{"compound": "Ge₃TeSe₂", "space_group": "P3m1, No. 156", "method": "Boltzmann equation in r2SCAN+rVV10", "share of the lattice thermal conductivity that is tunnelling between modes at 300 K by the Boltzmann equation in r2SCAN [%]": 10.20, "ratio of the best direction's lattice thermal conductivity to the worst's at 300 K by the Boltzmann equation in r2SCAN": 2.07, "lattice thermal conductivity in r2SCAN with dispersion forces at 300 K in the worst direction [W/(m K)]": 1.231, "mean width of the phonons, as a share of their frequency, in r2SCAN with dispersion forces at 300 K [%]": 3.0, "mean lattice thermal conductivity at 300 K by the Boltzmann equation in r2SCAN [W/(m K)]": 2.11}
{"compound": "Hg₂Ge₂AsP₃", "space_group": "C2, No. 5", "method": "Boltzmann equation in r2SCAN", "share of the lattice thermal conductivity that is tunnelling between modes at 300 K by the Boltzmann equation in r2SCAN [%]": 3.00, "mean width of the phonons, as a share of their frequency, in r2SCAN at 300 K [%]": 1.5}
{"compound": "WSe₂ (tungsten(IV) selenide)", "space_group": "P6₃/mmc, No. 194", "method": "Boltzmann equation in r2SCAN+rVV10", "remark": "relaxed again to a volume 9% larger than its try's", "share of the lattice thermal conductivity that is tunnelling between modes at 300 K by the Boltzmann equation in r2SCAN [%]": 0.08, "ratio of the best direction's lattice thermal conductivity to the worst's at 300 K by the Boltzmann equation in r2SCAN": 21.54, "lattice thermal conductivity in its worst direction at 300 K by the Boltzmann equation in r2SCAN [W/(m K)]": 2.67, "mean width of the phonons, as a share of their frequency, at 300 K by the Boltzmann equation in r2SCAN [%]": 0.21, "mean lattice thermal conductivity in r2SCAN with dispersion forces at 300 K [W/(m K)]": 39.3, "measured": "thermal conductivity = 40 W/(m K) (in the basal plane, 295 K, time-domain thermoreflectance)"}
{"compound": "Be2InSbN4", "space_group": "Pmn21", "method": "Boltzmann equation in r2SCAN", "share of the lattice thermal conductivity that is tunnelling between modes at 300 K by the Boltzmann equation in r2SCAN [%]": 1.95, "ratio of the best direction's lattice thermal conductivity to the worst's at 300 K by the Boltzmann equation in r2SCAN": 1.36, "lattice thermal conductivity in its worst direction at 300 K by the Boltzmann equation in r2SCAN [W/(m K)]": 9.85, "mean width of the phonons, as a share of their frequency, in r2SCAN at 300 K [%]": 1.5, "mean lattice thermal conductivity in r2SCAN at 300 K [W/(m K)]": 11.82}
{"compound": "α-bismuth sesquioxide", "space_group": "P2₁/c, No. 14", "method": "Boltzmann equation in r2SCAN+rVV10", "share of the lattice thermal conductivity that is tunnelling between modes at 300 K by the Boltzmann equation in r2SCAN [%]": 19.35, "ratio of the best direction's lattice thermal conductivity to the worst's at 300 K by the Boltzmann equation in r2SCAN": 1.50, "lattice thermal conductivity in its worst direction at 300 K by the Boltzmann equation in r2SCAN [W/(m K)]": 1.70, "mean width of the phonons, as a share of their frequency, at 300 K by the Boltzmann equation in r2SCAN [%]": 4.19, "mean lattice thermal conductivity in r2SCAN with dispersion forces at 300 K [W/(m K)]": 2.13}